Calculated properties

With PBEsol, we obtain for MoSiC2 in P63mc an elastic constant C33 of 453.8 GPa, an elastic constant C44 of 76.05 GPa, a Poisson's ratio from the Hill-averaged bulk and shear moduli of 0.303, a vL (polycrystal) of 8.194 km/s, a transverse elastic wave velocity in the polycrystal of 4.356 km/s and a Debye temperature from elastic constants of 642.4 K. With PBEsol, we obtain for hexagonal MoAl₂ in #191 an elastic constant C33 of 382.0 GPa, an elastic constant C44 of 63.16 GPa, a Poisson's ratio from the Hill-averaged bulk and shear moduli of 0.305, a vL (polycrystal) of 6.823 km/s, a transverse elastic wave velocity in the polycrystal of 3.614 km/s and a Debye temperature from elastic constants of 488.9 K. Calculations on AlB2-type NbB2 in P6/mmm with PBEsol yield an elastic constant C33 of 466.4 GPa, an elastic constant C44 of 236.2 GPa, a Poisson's ratio from the Hill-averaged bulk and shear moduli of 0.208, a vL (polycrystal) of 9.249 km/s, a transverse elastic wave velocity in the polycrystal of 5.616 km/s and a Debye temperature from elastic constants of 885.2 K. In the lab, it shows a Debye temperature of 617 K (calorimetric, low temperature, acoustic modes only convention, low-temperature heat capacity). Calculations on rutile SnO2 in P42/mnm (-1% biaxial strain in the (001) plane) with PBEsol yield an elastic constant C33 of 407.8 GPa, an elastic constant C44 of 93.70 GPa, an E_strained − E_unstrained of 2.452 meV per atom, a mean biaxial stress (tension positive) of -2.928 GPa and a Poisson's ratio from the Hill-averaged bulk and shear moduli of 0.311. In the lab, unstrained SnO2 (P42/mnm) shows a C33 of 449 GPa (single crystal, ultrasonic pulse superposition), a C44 of 103.1 GPa (single crystal, 300 K) and a Poisson's ratio of 0.29 (298 K). Calculations on trigonal ordered Cd₀.₅Zn₀.₅S₀.₅Se₀.₅ in #156 with LDA yield an elastic constant C33 of 131.9 GPa, an elastic constant C44 of 19.66 GPa, a Poisson's ratio from the Hill-averaged bulk and shear moduli of 0.346, a vL (polycrystal) of 4.280 km/s, a transverse elastic wave velocity in the polycrystal of 2.078 km/s and a Debye temperature from elastic constants of 246.3 K. With PBEsol, we obtain for TaNb2CN2 in P3m1 an elastic constant C33 of 825.8 GPa, an elastic constant C44 of 183.5 GPa, a Drude plasma energy ħω_p averaged over directions of 3.853 eV, an intraband plasma frequency ωp (E ∥ ab) of 4.473 eV, a bare c-axis plasma frequency ωp,c of 2.127 eV and a ρ × λ (directional average) of 14.19 10⁻¹⁶ Ω m². With PBEsol, we obtain for hexagonal Ta₂RuN₃ in #189 an elastic constant C33 of 754.6 GPa, an elastic constant C44 of 97.45 GPa, a Drude plasma energy ħω_p averaged over directions of 4.038 eV, an intraband plasma frequency ωp (E ∥ ab) of 3.348 eV, a bare c-axis plasma frequency ωp,c of 5.148 eV and a ρ × λ (directional average) of 14.65 10⁻¹⁶ Ω m². Calculations on delafossite CuScO2 in R-3m with BLYP yield an elastic constant C33 of 330.3 GPa, an elastic constant C44 of 20.73 GPa, a Poisson's ratio from the Hill-averaged bulk and shear moduli of 0.338, a vL (polycrystal) of 6.550 km/s, a transverse elastic wave velocity in the polycrystal of 3.244 km/s and a Debye temperature from elastic constants of 454.8 K. Calculations on tetragonal MoSiAs in #129 with PBEsol yield an elastic constant C33 of 308.9 GPa, an elastic constant C44 of 95.08 GPa, a Poisson's ratio from the Hill-averaged bulk and shear moduli of 0.283, a vL (polycrystal) of 6.391 km/s, a transverse elastic wave velocity in the polycrystal of 3.514 km/s and a Debye temperature from elastic constants of 471.8 K. With PBEsol, we obtain for trigonal CaAlSiH in #156 ((0001)-plane biaxial strain: -1%) an elastic constant C33 of 59.50 GPa, an elastic constant C44 of 42.43 GPa, an E_strained − E_unstrained of 1.947 meV per atom, a mean biaxial stress (tension positive) of -1.878 GPa, a Poisson's ratio from the Hill-averaged bulk and shear moduli of 0.216 and a vL (polycrystal) of 6.961 km/s. Calculations on w-BN (8 GPa) with PBEsol yield an elastic constant C33 of 1115 GPa, an elastic constant C44 of 341.7 GPa, a Poisson's ratio from the Hill-averaged bulk and shear moduli of 0.134, a vL (polycrystal) of 16.33 km/s, a transverse elastic wave velocity in the polycrystal of 10.62 km/s and a Debye temperature from elastic constants of 1933 K. In experiments on BN (F-43m), the Poisson's ratio is 0.12 (single crystal, dense-aggregate value from single-crystal elastic constants). In experiments on BN (w-BN (wurtzite), P63mc) at ambient pressure, the Debye temperature is 1460 K. In experiments on BN (wurtzite, P63mc) at ambient pressure, the longitudinal speed of sound is 16000 m/s, or 16 km/s (orientational average, inelastic X-ray scattering) and the transverse speed of sound is 11450 m/s (orientational average, inelastic X-ray scattering). Calculations on delafossite CuRhO₂ with PBEsol yield an elastic constant C33 of 424.0 GPa, an elastic constant C44 of 27.12 GPa, a Poisson's ratio from the Hill-averaged bulk and shear moduli of 0.387, a vL (polycrystal) of 5.916 km/s, a transverse elastic wave velocity in the polycrystal of 2.544 km/s and a Debye temperature from elastic constants of 378.7 K. Calculations on InAlSb2 in P-4m2 with PBEsol yield an elastic constant C33 of 69.36 GPa, an elastic constant C44 of 31.61 GPa, a Poisson's ratio from the Hill-averaged bulk and shear moduli of 0.283, an empirically predicted hardness HV of 3.699 GPa, a vL (polycrystal) of 4.012 km/s and a transverse elastic wave velocity in the polycrystal of 2.208 km/s. Calculations on hexagonal HfAl₂ in #191 with PBEsol yield an elastic constant C33 of 202.6 GPa, an elastic constant C44 of 85.96 GPa, a Poisson's ratio from the Hill-averaged bulk and shear moduli of 0.263, a vL (polycrystal) of 5.233 km/s, a transverse elastic wave velocity in the polycrystal of 2.966 km/s and a Debye temperature from elastic constants of 379.8 K. With PBEsol, we obtain for CuAu-ordered In₀.₅Ga₀.₅P in #115 ((001)-plane biaxial strain: -1.5%) an elastic constant C33 of 125.6 GPa, an elastic constant C44 of 52.27 GPa, an E_strained − E_unstrained of 3.998 meV per atom, a mean biaxial stress (tension positive) of -1.793 GPa, a Poisson's ratio from the Hill-averaged bulk and shear moduli of 0.285 and a vL (polycrystal) of 5.412 km/s. Calculations on VCd3 in I4/mmm with PBEsol yield an elastic constant C33 of 85.71 GPa, an elastic constant C44 of 27.87 GPa and a maximum site-projected spin moment of 2.634 Bohr magnetons.